Computed values

As(0001)/SrTiO₃(100) contact; r²SCAN+rVV10 with HSE06 band edges (remark: this method failed a lab check: a barrier's change between two metals on one substrate); n-type Schottky barrier height: 0.92 eV; p-type Schottky barrier height: 2.41 eV
rhombohedral CuAlO₂(011̄2)/AlAs(110) interface; r²SCAN+rVV10 with HSE06 band edges; valence band step from AlAs to CuAlO₂: -0.75 eV; conduction band step from AlAs to CuAlO₂: 0.76 eV
monoclinic MgGeB₂O₆ in C2/c; r2SCAN meta-GGA; hole effective mass at 12° from the a axis: 1.7 m_0; mh* along b: 2.8 m_0; hole effective mass at 12° from the normal to the ab plane: 6.2 m_0
tetragonal Cs₂ZnGeTe₄ in I4̄2m, at the lattice parameters of Cs₂ZnSnTe₄; HSE06 hybrid DFT; lowest zone-center optical phonon frequency (negative if imaginary): 31.89 cm-1
rhombohedral NaAgSn₂Br₆ in R3; r²SCAN+rVV10; sodium electric field gradient (Vzz): 0.21 ×10²¹ V/m²; EFG asymmetry (Na): 0.00; Na quadrupolar coupling constant CQ (absolute value): 0.529 MHz; highest nuclear quadrupole resonance frequency of sodium: 0.264 MHz; silver electric field gradient (Vzz): 2.09 ×10²¹ V/m²; EFG asymmetry (Ag): 0.00
tetragonal CuAsN₂ in I4̄2d; PET-OMAD-S (machine-learned potential) (remark: without LO-TO splitting); highest optical phonon frequency at Γ: 694 cm-1
Al3Ga2Sb2As3 in Cm, -1% biaxial strain in the (001) plane; HSE06 hybrid DFT; lowest zone-center optical phonon frequency (negative if imaginary): 56.33 cm-1
orthorhombic Ba₃SiO in Pnma, neutral Cuᵢ center, 40-atom supercell, referenced to the pure elements; BEEF-vdW (remark: doubtful: it includes the strain energy of another functional's geometry); energy of formation: 0.8 eV
orthorhombic Cs₂KLiTe₂ in Ibam; r²SCAN+rVV10; average QTAIM charge of Cs: 0.74 e; average QTAIM charge of K: 0.74 e; average QTAIM charge of Li: 0.89 e; average QTAIM charge of Te: -1.55 e
clausthalite (PbSe), Pbᵢ center; HSE06 hybrid DFT (remark: further charges may be stable); transition level ε(+2/+1) measured from the VBM: 0.72 eV; transition level ε(+2/+1) measured down from the CBM: 0.00 eV; transition level ε(+1/0) measured from the VBM: 0.72 eV; transition level ε(+1/0) measured down from the CBM: 0.00 eV
ZrTiPt2Si4 in Amm2, 1 + 1 superlattice; HSE06 hybrid DFT; mean atomic volume: 16 Å³/atom
trigonal HfV₃Ga₂N₂ in P3m1; r²SCAN+SOC; m_orb(Hf) for M ∥ a: -0.001 Bohr magnetons
Sc2Rh3In2 in R-3m; r2SCAN meta-GGA; L*: 76; CIELAB a*: -5; b* coordinate in CIELAB colour space: 7; colour coordinate C* (CIELAB): 8
Ba2CaCu2HgO6 in P4/mmm; r2SCAN meta-GGA; bulk modulus: 88 GPa; vs measured: Ba2CaCu2HgO6 (Hg-1212, P4/mmm): bulk modulus = 84 GPa (optimally doped)
orthorhombic CoSc₂IO₈ in Cmmm; r2SCAN meta-GGA; electron effective mass mn* (density of states): 15 m_0; conduction band effective density of states Nc at 300 K: 1.4e+21 cm^-3; energy difference from the first conduction band to the next with the same spin: 0.14 eV; hole effective mass mh*: 7.6 m_0; hole density-of-states effective mass: 13 m_0; Nv at 300 K: 1.2e+21 cm^-3
rhombohedral Cs₂TlVF₆ in R3̄m; r²SCAN+U; magnetization M: 0.2 μB/atom
tetragonal CaAu₂GaAl in P4/nmm; r2SCAN meta-GGA; elastic shear modulus: 27.7 GPa; Young's modulus E: 75.1 GPa; negative ratio of transverse to axial strain: 0.36; calculated density: 8.74 g/cm3; hydrostatic bulk modulus: 86.9 GPa; universal elastic anisotropy index: 0.19
MgCdO2 in Cm, Cd vacancy, site 2a at 0.51 0 0.51; r²SCAN with HSE06 band edges; unpaired electron count at charge -1: 1; unpaired electron count at charge -2: 0.00
delafossite CuAlO2 in R-3m, self-trapped electron; r2SCAN meta-GGA (remark: no self-trapped carrier was found); stabilisation energy of the self-trapped state: 0.00 eV
Pd2InSi in P21/c; r2SCAN meta-GGA; ε1 at 633 nm: -4.2; imaginary relative permittivity (2nk) at 633 nm: 23
amorphous Zr42Al30Hf28 oxynitride with 10% N; r²SCAN+rVV10 (remark: a learned potential made the glass); electronic contribution to the dielectric constant: 4.49; static dielectric constant ε0: 20.8
orthorhombic Sc₅Rh₂Ga₅ in Immm; r2SCAN meta-GGA; Fermi-level DOS projected onto Sc 3d orbitals (per eV per Sc atom): 0.97; Fermi-level DOS projected onto Rh 4d orbitals (per eV per Rh atom): 0.58; Fermi-level DOS projected onto Ga 4s orbitals (per eV per Ga atom): 0.025; Fermi-level DOS projected onto Ga 4p orbitals (per eV per Ga atom): 0.40
monoclinic CaMg₂Ga₂N₄ in Cm; r2SCAN meta-GGA; average QTAIM charge of Ca: 1.50 e; average QTAIM charge of Mg: 1.68 e; average QTAIM charge of Ga: 1.54 e; average QTAIM charge of N: -1.99 e
monoclinic Ag₂Mo₂O₇; r2SCAN meta-GGA; electron effective mass mn* (density of states): 13 m_0; conduction band effective density of states Nc at 300 K: 1.1e+21 cm^-3; energy difference between the first and second conduction bands: 0.00 eV; hole effective mass mh*: 2.9 m_0; hole density-of-states effective mass: 5.6 m_0; Nv at 300 K: 3.3e+20 cm^-3
DyPd2Si2 in I4/mmm; r2SCAN meta-GGA; Dy 5d electron count per atom (filled states): 2.1; centroid of the occupied Dy 5d PDOS (EF = 0): -2.70 eV; Pd 4d electron count per atom (filled states): 9.3; centroid of the occupied Pd 4d PDOS (EF = 0): -3.97 eV; Si 3p electron count per atom (filled states): 2.9; centroid of the occupied Si 3p PDOS (EF = 0): -3.70 eV
cubic MgZr₃N in Pm3̄m; r2SCAN meta-GGA; calculated bandgap: 0.0 eV
rhombohedral Hf₂ZrN₂ in R3̄m; r2SCAN meta-GGA; mean atomic volume: 14 Å³/atom
tetragonal NbPd₃Zn₂ in P4/mmm, Mo_Nb center, 1/4 substitution; r²SCAN+SOC (remark: doubtful: it includes the strain energy of another functional's geometry); substitutional energy: 0.8 eV
Sr3AlP3 in Cmce, P on Al's site, in the growth that favours it most; r²SCAN+rVV10 with HSE06 band edges (remark: further charges may be stable); formation energy in the +2 charge state with the Fermi level at the valence band maximum: -0.35 eV; formation energy in the +1 charge state with the Fermi level at the valence band maximum: 0.64 eV; formation energy in the 0 charge state with the Fermi level at the valence band maximum: 1.52 eV; formation energy in the -1 charge state with the Fermi level at the valence band maximum: 3.15 eV; formation energy in the -2 charge state with the Fermi level at the valence band maximum: 4.96 eV
Ba2ZnN2 in I4/mmm, Zn on N's site; r²SCAN with HSE06 band edges (remark: further charges may be stable); zero-phonon line for electron capture in charge state +3: 0.66 eV; dFC (electron capture, initial charge state +3): 0.40 eV; mean phonon energy ħω for electron capture at q = +3: 38 meV; classical CC-diagram barrier to nonradiative electron trapping by a defect of charge +3: 0.04 eV
rock-salt GaP; OFR2; mean atomic volume: 17 Å³/atom; vs measured: GaP (F-43m): volume = 20.24 Å³/atom (diffraction)
Sr2PdLi in P4/mmm; OFR2; mean atomic volume: 30 Å³/atom